Simulation summary

Crystal  Space group  Theory  Cell volume per atom [Å^3/atom]  measured
Ni3GeSi2  Pmm2, #25  PBEsol  11.8  -
GeSi7C2  Imm2, #44  PBEsol  15.6  -
LaScHg  P4/nmm  r²SCAN  28.5  -
CaScSe2  P4/nmm, #129  r²SCAN  23.0  -
Pt3AgCu4  Pmm2, #25  SG4  13.5  -
Ti3C2N  I4/mmm, #139  MS-PBEl  10.0  -
CdSe  Fm-3m, #225  MS-B86bl  23.3  CdSe (P63mc): volume = 28.05 Å³/atom (diffraction)
BaNiScS3  P-1, #2  r²SCAN  22.1  -
MgSeS  Cm  PET-MAD-S 1.6 (machine-learned potential)  22.5  -
MgTa3B8  P6/mmm, #191  r²SCAN  9.2  -
Cs2PtF4Cl2  I4/mmm, #139  r²SCAN  22.8  -
β-Cd3TeO6  -  HSE06  13.6  -